MoCo2Al in P4/mmm (fixed NbCo2Al cell) was studied in PBE, where its N(E) within ~0.2 eV of E_F equals 0.589 states/eV per atom and its average Fermi velocity equals 3.347 10⁵ m/s.
Within PBE, ScFeC in P-62m is found to have a mass density of 5.81 g/cm³, a formation energy ΔE_cp relative to the most competing phases of 134 meV/atom, an atomisation energy per atom of 5.86 eV/atom and a total density of states (TDOS) at E_F of 0.49 per eV per atom.
Within PBEsol, WNiIr2 (110) in Cmcm (spin polarisation off) is found to have a surface formation energy of 2.92 J/m2.
CrCl2 (chromium(II) chloride) in P4/mbm (double counting: following, kelvin: 600) was studied in PBEsol+DMFT at 600 K, paramagnetic, where its paramagnetic DFT+DMFT gap equals 1.7 eV, its maximum single-axis long-lived local moment of the paramagnetic phase from DMFT equals 4.0 Bohr magnetons and its largest instantaneous local magnetic moment along one axis from DMFT equals 4.03 Bohr magnetons.
AlBN2 in P-4m2 ((110) plane strained biaxially by +2%) was studied in r²SCAN, where its hole effective mass m_h* harmonically averaged over directions equals 0.683 m_0, its elastic strain energy equals 9.245 meV/atom and its average in-plane stress (tensile positive) equals 9.119 GPa.
A neutral S vacancy (site 2 of 3) in K3Na3B2S6 in P-1 (28-atom cell, from the pure elements) was studied in PET-OMat-S (machine-learned potential), where its formation enthalpy equals 3.78 eV.
Within HSE06, K2Ti2O3S2 in C2/m is found to have a theoretical smallest direct band-gap energy E_g,dir of 3.18 eV.
Sr2TiNbO6 in I4/m was studied in r2SCAN, quasi-harmonic to first order, where its r2SCAN-calculated average linear thermal expansivity at T = 300 K equals 9.5 ppm/K, its mean α_L (r²SCAN, 300–1000 K) equals 10.8 ppm/K and its r2SCAN-calculated mean Grüneisen constant at 300 K equals 1.86.
Within PBEsol, CaSi2Ge2 in P-3m1 is found to have a volume of 20.7 Å3/atom.
Lu3S4I in Cc was studied in PBE, where its formation enthalpy equals -1.84 eV/atom.
TiHfC2 in P63mc was studied in PET-MAD-S 1.6 (machine-learned potential), where its volume equals 13.0 Å3/atom.
Rb2PtC2 in P-3m1 was studied in PET-OMat-S (machine-learned potential), where its volume equals 27.1 Å3/atom. When it is measured, the volume is 26.08 Å³/atom (diffraction).